zinc-blende AlAs in F-43m, +1.5% uniaxial strain along [111] | DFT (PBEsol) | polycrystalline shear modulus in the Voigt-Reuss-Hill approximation 39.48 GPa | Hill-averaged Young's modulus 99.59 GPa | strain energy Es 1.965 meV per atom | σ_uniaxial (tensile > 0) 1.858 GPa | Voigt-Reuss-Hill Poisson ratio ν_VRH 0.261; vs measured: unstrained AlAs (F-43m): shear modulus = 44 GPa, Young's modulus = 116 GPa; unstrained AlAs (zincblende, F-43m): Poisson's ratio = 0.26
Na7LiSe4 in #215 | PET-OMat-S (machine-learned potential) | polycrystalline shear modulus in the Voigt-Reuss-Hill approximation 13.26 GPa | Hill-averaged Young's modulus 33.67 GPa | highest phonon frequency at q = 0 for the cell used in the calculation 247.2 cm-1 | excess enthalpy over a mechanical mixture of Fm-3m Li2Se and Fm-3m Na2Se 19.36 meV per atom | Voigt-Reuss-Hill Poisson ratio ν_VRH 0.270 | vL (polycrystal) 4.023 km s⁻¹
CsCl-type LiAg in Pm-3m | PET-OMAD-S (machine-learned potential) | polycrystalline shear modulus in the Voigt-Reuss-Hill approximation 14.49 GPa | Hill-averaged Young's modulus 39.50 GPa | elastic stiffness coefficient c11 51.88 GPa | elastic stiffness coefficient c12 46.01 GPa | elastic stiffness coefficient c44 35.48 GPa | Voigt-Reuss-Hill Poisson ratio ν_VRH 0.363
InYAl2N4 in #82 | DFT (PBEsol) | polycrystalline shear modulus in the Voigt-Reuss-Hill approximation 57.76 GPa | Hill-averaged Young's modulus 154.3 GPa | elastic stiffness coefficient c11 224.0 GPa | elastic stiffness coefficient c12 128.2 GPa | elastic stiffness coefficient c13 139.2 GPa
ZnTe, at a pressure of 3 GPa | DFT (PBEsol) | polycrystalline shear modulus in the Voigt-Reuss-Hill approximation 24.50 GPa | Hill-averaged Young's modulus 65.22 GPa | elastic stiffness coefficient c11 84.77 GPa | elastic stiffness coefficient c12 54.03 GPa | elastic stiffness coefficient c44 33.49 GPa; vs measured: ZnTe (F-43m) at ambient pressure: shear modulus = 23.4 GPa, Young's modulus = 61.1 GPa; ZnTe (cubic, F-43m) at ambient pressure: C11 = 71.3 GPa, C12 = 40.7 GPa, C44 = 31.2 GPa
wolframite-type ScTaO4 | PET-OMAD-S (machine-learned potential) | polycrystalline shear modulus in the Voigt-Reuss-Hill approximation 71.10 GPa | Hill-averaged Young's modulus 187.9 GPa | highest phonon frequency at q = 0 for the cell used in the calculation 808.1 cm-1 | Voigt-Reuss-Hill Poisson ratio ν_VRH 0.322 | vL (polycrystal) 6.240 km s⁻¹ | polycrystalline transverse sound velocity 3.199 km s⁻¹
2H-SiC in P63mc, -0.5% biaxial strain in the (10-10) plane | DFT (PBEsol) | polycrystalline shear modulus in the Voigt-Reuss-Hill approximation 186.5 GPa | Hill-averaged Young's modulus 440.1 GPa | strain energy Es 0.958 meV per atom | average in-plane normal stress (+ tensile, − compressive) -2.810 GPa | Voigt-Reuss-Hill Poisson ratio ν_VRH 0.180; vs measured: unstrained SiC (hexagonal, P63mc): Young's modulus = 448 GPa; unstrained SiC (phase not stated): shear modulus = 165 GPa, Poisson's ratio = 0.17 (dense ceramic)
CdCl2 in #58 | DFT (PBE) | polycrystalline shear modulus in the Voigt-Reuss-Hill approximation 11.76 GPa | Hill-averaged Young's modulus 30.56 GPa | Voigt-Reuss-Hill Poisson ratio ν_VRH 0.299 | vL (polycrystal) 3.249 km s⁻¹ | polycrystalline transverse sound velocity 1.739 km s⁻¹